Calculated properties

According to DFT (r2SCAN), orthorhombic Ca5YMg4 [Pmmm, no. 47] has an elastic constant C11 of 40.2 GPa, an elastic constant C12 of 20.9 GPa, an elastic constant C13 of 19.9 GPa, an elastic constant C22 of 34.4 GPa, an elastic constant C23 of 24.6 GPa and an elastic constant C33 of 34.3 GPa. At the r2SCAN+rVV10 with HSE06 band edges level, 1L-ZrSe3/In(001) (remark: the sheet didn't stay whole; this method failed a lab check: a barrier's change between two contacts, against spectra) shows an n-type barrier height of 0.496 eV and a p-type barrier height of 0.728 eV. At the r2SCAN with HSE06 band edges level, tellurium replacing arsenic in monoclinic Ti2Ir2BiAs [Pm, no. 6] (1b site (0.62, 0.5, 0.39), under growth conditions most favorable to the defect) (remark: further charges may be stable) shows a ΔHf (EF = E_VBM + Eg/2) of 0.12 eV. According to DFT (r2SCAN), CaZn3In [I4mm] has a compression modulus of 56 GPa. According to DFT (r2SCAN), tetragonal HfZr9Sn2 [P4/mmm, no. 123] has a reflectivity for light of wavelength 450 nm of 51 %, a reflectivity for light of wavelength 550 nm of 55 %, a reflectivity for light of wavelength 633 nm of 56 % and a reflectivity for light of wavelength 650 nm of 56 %. According to DFT (r2SCAN), hexagonal scandium monoselenide [P63/mmc, no. 194] has a density of states at the Fermi level of 0.27 per eV per atom. According to DFT (r2SCAN), tetragonal ScNiIrSi3 [I4/mmm, no. 139] has a 3p orbital population per Si atom (occupied states) of 2.9 and a mean energy of the filled silicon 3p states measured from the Fermi level of -4.14 eV. According to DFT (r2SCAN), hexagonal tellurium trioxide [P6322, no. 182] has a mean atomic volume of 10.9 A^3/atom. Experiment gives TeO3 (R-3c) a volume of 11.27 Å³/atom (diffraction). According to r2SCAN+rVV10, hexagonal K6AlTe4Cl [P63mc, no. 186] has an E_above_hull of 0.0 meV atom⁻¹, a cohesive energy Ec of 3.10 eV per atom, a crystal density of 3.16 g cm⁻³ and a ΔEf with SOC of -1.374 eV per atom. According to DFT (PBEsol), the (110) surface of SrMg2Au [Cmcm] (16.4 Å film) has a calculated energy gap of 0.00 eV. At the hybrid DFT (HSE06) level, the (001) facet of monoclinic gadolinium oxyorthosilicate [C2/c, no. 15] (Gd-terminated, with O beneath, from the bulk band edges) shows a surface electron affinity (EA) of 0.05 eV. At the r2SCAN+rVV10 level, orthorhombic titanium monosilicide [Cmcm, no. 63] (partner: GaN(10-10), face: (0 1 0)) shows an interfacial adhesion work with GaN(10−10) computed using r2SCAN+rVV10 of 2.36 J/m^2, a Wad/W_coh with GaN(10−10) (r²SCAN+rVV10) of 0.51 and an interfacial energy with GaN(10−10) (r2SCAN+rVV10) of 2.02 J/m^2. According to DFT (r2SCAN), ZnAu2(SO4)4 [Fdd2] has a DOS effective mass md* of the conduction band of 19 m_0, an electron effective density of states (Nc) at 300 K of 2.1e+21 per cm³, a CB1–CB2 separation of 0.00 eV, a hole effective mass of 14 m_0, a valence band DOS mass of 8.5 m_0 and a NV (300 K) of 6.3e+20 per cm³. At the DFT (r2SCAN) level, hexagonal TbCd3 [P63/mmc, no. 194] shows a width of the energy range where the principal components of Re ε differ in sign of 0.00 eV and an absorptive part ε2 of the interband dielectric function averaged from 800 to 2500 nm of 48. At the DFT-LDA level, ZrMoSi2 [Pmc21] shows a heat of formation of -0.56 eV per atom. At the hybrid DFT (HSE06) level, barium replacing potassium in cubic K2LiGaF6 [Fm-3m, no. 225] shows an ε(1+/1-) − Ev of 7.59 eV and an Ec − ε(1+/1-) of 1.44 eV. At the PBE0 level, Al on B's site in h-BN [P63/mmc] shows a metastable ε(0/1-) − Ev of 5.58 eV. At the PBEsol+DMFT at 600 K with a fixed double counting level, ZrNbC2 [R-3m] shows a magnetic-ion character at the poorer band edge in DMFT, set to 0 if gapless or if a wide band determines the gap of 0.00 %. According to r2SCAN+U+rVV10, monoclinic Co5(TeO3)4Cl2 [C2/c, no. 15] has an EFG Vzz (Cl) of -5.48 ×10²¹ V/m², a η of the EFG at Cl of 0.77, an abs(CQ) for Cl of 10.8 MHz and a position of the highest-frequency peak in the chlorine NQR spectrum of 5.93 MHz. At the DFT (PBEsol) level, Ba3Sr3P3ICl2 [Cm] (-2.4% biaxial strain in the (001) plane) shows a mean atomic volume of 32.2 A^3/atom. According to r2SCAN+rVV10, the (11-20) surface of wurtzite InAs [P63mc] (ending in InAs over InAs) has a specific surface energy of 0.62 J/m^2. Experimentally, InAs (F-43m) has a surface energy of 0.43 J/m² (single crystal, (110) face, indentation). At the DFT (r2SCAN) level, MoGaB4 [Immm] shows an average DOS within approximately ±0.2 eV of the Fermi level of 0.367 states/eV per atom, an orientationally averaged unscreened plasma frequency of 5.852 eV and a direction-averaged ρλ of 8.615 10⁻¹⁶ Ω m². According to DFT (r2SCAN), trigonal BaSrCu2Si2 [P-3m1, no. 164] (fixed BaCaCu2Si2 cell) has a ρ(300 K) of 25.9 μΩ-cm. According to r2SCAN+U, triclinic CuV3O8 [P-1, no. 2] has a shear modulus of 41 GPa and an elastic modulus of 101 GPa. According to r2SCAN+rVV10, Tl(0001) on CaSnO3(001) (orthorhombic perovskite structure) has a separation between the metal and substrate slabs of 2.24 angstrom. According to DFT (r2SCAN), monoclinic CaHf(PO4)2 [C2/m, no. 12] has an effective hole mass parallel to b of 1.8 m_0 and a hole effective mass at 20° from the c axis of 9.9 m_0. According to vdW-DF3-opt2, Ni2ZrSn [Fm-3m] has a heat of formation of -0.54 eV per atom. According to r2SCAN with spin–orbit coupling, trigonal InSiS3 [P-31m, no. 162] has an intrinsic Seebeck coefficient at 900 K with DOS scattering of -896 uV/K. At the DFT (r2SCAN) level, hexagonal MgNi3Si2 [P6/mmm, no. 191] shows a PDOS(EF) of nickel 3d orbitals per eV per atom of Ni of 0.67 and a PDOS(EF) of silicon 3p orbitals per eV per atom of Si of 0.36. At the DFT (r2SCAN) level, tetragonal UCo4B4 [P42/nmc, no. 137] shows a mean atomic volume of 9.8 A^3/atom. Experimentally, it has a volume of 10.16 Å³/atom (diffraction). According to DFT (r2SCAN), orthorhombic YAg3 [Pmmn, no. 59] has a resistivity–mean free path product along the worst axis of 23.4 ×10⁻¹⁶ Ω m². According to DFT (r2SCAN), rhombohedral YAgAl2 [R-3m, no. 166] has a mean atomic volume of 19.5 A^3/atom.